First-principles data

Within DFT-HSE06, a Va(Al) center in ordered Ga₀.₅Al₀.₅P in P4̄m2 (remark: further charges may be stable) is found to have a charge-state transition level (3+/+) referenced to the VBM of 0.67 eV, a charge-state transition level (3+/+) under the CBM of 1.61 eV, a charge-state transition level (+/2-) referenced to the VBM of 1.24 eV, a charge-state transition level (+/2-) under the CBM of 1.05 eV, a charge-state transition level (2-/3-) referenced to the VBM of 1.64 eV and a charge-state transition level (2-/3-) under the CBM of 0.65 eV.
Y3Co2Zn4 in C2/m was studied in DFT-r2SCAN, where its T_N equals 472 K, its molecular-field ordering temperature equals 580 K, its bandwidth of spin-wave excitations equals 366 meV and its maximum magnon propagation speed equals 120 km/s.
Hg₃Te₂Cl₂ in I2₁3 was studied in DFT-HSE06, where its calculated band-gap energy equals 2.87 eV. When Hg3Te2Cl2 (I213) is measured, the band gap is 2.63 eV (295 K, absorption edge).
Within r2SCAN shifted to the HSE06 gap, YAgSe₂ in P3̄m1 is found to have a static refractive index n(0) of 2.79, an electronic part of the relative permittivity (ε_el) of 7.78, an index of refraction at 589 nm of 3.17, a double refraction at long wavelengths of 0.007, a Δn at 589 nm of 0.005 and a direct-transition absorption onset at α = 1 × 10⁴ cm⁻¹ of 2.41 eV.